Experimentally, YOF (R-3m) has a volume of 13.10 Å³/atom (diffraction). Within r2SCAN+D4, rhombohedral yttrium oxyfluoride is found to have a cell volume per atom of 13.0 Å^3/atom.

When LiAlGeO4 (R-3) is measured, the volume is 11.98 Å³/atom (diffraction). orthorhombic LiAlGeO$_{4}$ (Imma) was studied in r2SCAN meta-GGA, where its cell volume per atom equals 9.1 Å^3/atom.

In the lab, LaHg2 (P6/mmm) shows a volume of 25.83 Å³/atom (diffraction). LaHg2 (P6/mmm) was studied in DFT (PBEsol), where its cell volume per atom equals 25.2 Å^3/atom.

Experiment gives Rb2ZnBr4 (Pna21) a volume of 35.64 Å³/atom (diffraction). Within r2SCAN+rVV10, Rb2ZnBr4 (P21/m) is found to have a cell volume per atom of 33.9 Å^3/atom.

InAlP2 (P-4m2) (-2.4% uniaxial strain along [100]) was studied in GFN1-xTB (tight binding), where its cell volume per atom equals 23.5 Å^3/atom.

Within r2SCAN meta-GGA, orthorhombic PrRuC$_{2}$ (Amm2) is found to have a cell volume per atom of 14.8 Å^3/atom.

Measurements on unstrained ZnO (P63mc) find a volume of 11.80 Å³/atom (diffraction). zinc blende ZnO (+1% uniaxial deformation along [001]) was studied in DFT (PBEsol), where its cell volume per atom equals 11.8 Å^3/atom.

Experimentally, unstrained SiC (P63mc) has a volume of 10.34 Å³/atom (diffraction). 2H-silicon carbide (biaxially strained by +0.8% in the (0001) plane) was studied in Tersoff (force field), where its cell volume per atom equals 10.5 Å^3/atom.

AgNbS2 (R-3m) was studied in r2SCAN+rVV10, where its cell volume per atom equals 18.1 Å^3/atom.

Within r2SCAN meta-GGA, monoclinic Cs$_{3}$ReN$_{3}$ (C2/m) is found to have a cell volume per atom of 25.3 Å^3/atom.

monoclinic Li$_{2}$GeAs$_{2}$ (C2/c) was studied in r2SCAN meta-GGA, where its cell volume per atom equals 21.0 Å^3/atom.

As measured, CuAlO2 (R-3m) has a volume of 10.04 Å³/atom (diffraction). 3R-cuprous aluminate was studied in r2SCAN+rVV10, where its cell volume per atom equals 9.8 Å^3/atom.

Within vdW-DF-cx, monoclinic TlIn$_{2}$Cl$_{3}$ (C2/m) is found to have a cell volume per atom of 28.5 Å^3/atom.

Within rev-vdW-DF2, tetragonal Cd$_{2}$SSe (P$\bar{4}$m2) (+1% uniaxial deformation along [001]) is found to have a cell volume per atom of 27.7 Å^3/atom.

Measurements on Li2O (Fm-3m) at ambient pressure find a volume of 8.22 Å³/atom (diffraction). alpha-lithia (under 10 GPa) was studied in PET-OMAD-S (machine-learned potential), where its cell volume per atom equals 7.2 Å^3/atom.

orthorhombic Ti$_{2}$ZrVO$_{8}$ (C222) was studied in DFT (PBE), where its cell volume per atom equals 12.2 Å^3/atom.